Simulation summary

triclinic La16In14SnRuO48 in P-1, pH: 7 by a Pourbaix diagram (r²SCAN, with tabulated energies of ions and oxides) -> Gibbs free energy relative to the stable Pourbaix phases at 1.23 V and pH 7 0.23 eV/atom, fraction of non-O, non-H atoms dissolved or released as gas at pH 7 and 1.23 V 50 %, volume of oxygen-bearing solid decomposition products relative to the original volume at 1.23 V and pH 7 0.9
orthorhombic TiPt2 in Immm, pH: 7 by a Pourbaix diagram (r²SCAN, with tabulated energies of ions and oxides) -> Gibbs free energy relative to the stable Pourbaix phases at 1.23 V and pH 7 2.74 eV/atom, fraction of non-O, non-H atoms dissolved or released as gas at pH 7 and 1.23 V 0.00 %, volume of oxygen-bearing solid decomposition products relative to the original volume at 1.23 V and pH 7 2.1
trigonal ThB2O5 in P3_121, pH: 7 by a Pourbaix diagram (r²SCAN, with tabulated energies of ions and oxides) -> Gibbs free energy relative to the stable Pourbaix phases at 1.23 V and pH 7 0.09 eV/atom, fraction of non-O, non-H atoms dissolved or released as gas at pH 7 and 1.23 V 67 %, volume of oxygen-bearing solid decomposition products relative to the original volume at 1.23 V and pH 7 0.6
hexagonal LaNi3Cu2 in P6/mmm, pH: 7 by a Pourbaix diagram (r²SCAN, with tabulated energies of ions and oxides) -> Gibbs free energy relative to the stable Pourbaix phases at 1.23 V and pH 7 3.11 eV/atom, fraction of non-O, non-H atoms dissolved or released as gas at pH 7 and 1.23 V 67 %, volume of oxygen-bearing solid decomposition products relative to the original volume at 1.23 V and pH 7 0.5